Calculated properties

SrLa2Fe2O7 [I4/mmm]
functional: hybrid DFT (HSE06)
theoretical bandgap: 3.7 eV

tetragonal Ba2In2O5 (barium indium oxide) [No. 121]
functional: GW (G0W0@r2SCAN)
theoretical bandgap: 2.9 eV
experiment: Ba2In2O5 (Ima2): optical gap 2.94 eV (at an unstated temperature, by diffuse reflectance spectroscopy, on a polycrystal)

orthorhombic HgCuTeBr [No. 51]
functional: HSE06+D3
theoretical bandgap: 2.0 eV

hexagonal GdLaH2Cl4 [No. 187]
functional: hybrid DFT (HSE06)
theoretical bandgap: 5.3 eV

α-trigermanium tetranitride, +2.4% [11-20] uniaxial strain
functional: PBEsol0
theoretical bandgap: 4.3 eV

triclinic C14H10CdN6S2 [No. 2]
functional: hybrid DFT (HSE06)
theoretical bandgap: 2.8 eV

Rb2BaThO4 [P2/m]
functional: hybrid DFT (HSE06)
theoretical bandgap: 4.1 eV

Sr2CaAsN [Imma]
functional: hybrid DFT (HSE06)
theoretical bandgap: 1.1 eV

pyrochlore-type lanthanum zirconium oxide, +2% (001) biaxial strain
functional: HLE16
remark: doubtful
theoretical bandgap: 1.9 eV

LiNbO3-type zinc tin trioxide [No. 161]
functional: DD-RSH-CAM with spin-orbit coupling
theoretical bandgap: 4.5 eV
experiment: band gap 3.4 eV

orthorhombic NpLaTe6 [No. 38]
functional: hybrid DFT (HSE06)
theoretical bandgap: 0.0 eV

orthorhombic CoLa3Ge2 [No. 62]
functional: DFT (r2SCAN)
theoretical bandgap: 0.0 eV

monoclinic RbOH·H2O [No. 14]
functional: hybrid DFT (HSE06)
theoretical bandgap: 6.0 eV

cubic Ra2TlSbO6 [No. 225]
functional: hybrid DFT (HSE06)
theoretical bandgap: 0.8 eV

monoclinic TiMnSm2O6 [No. 14]
functional: r2SCAN+U
remark: 4f levels left out
theoretical bandgap: 2.2 eV

orthorhombic W2NbGe2Si4 [No. 42], -1.5% [010] uniaxial strain
functional: MS-PBEl
theoretical bandgap: 0.0 eV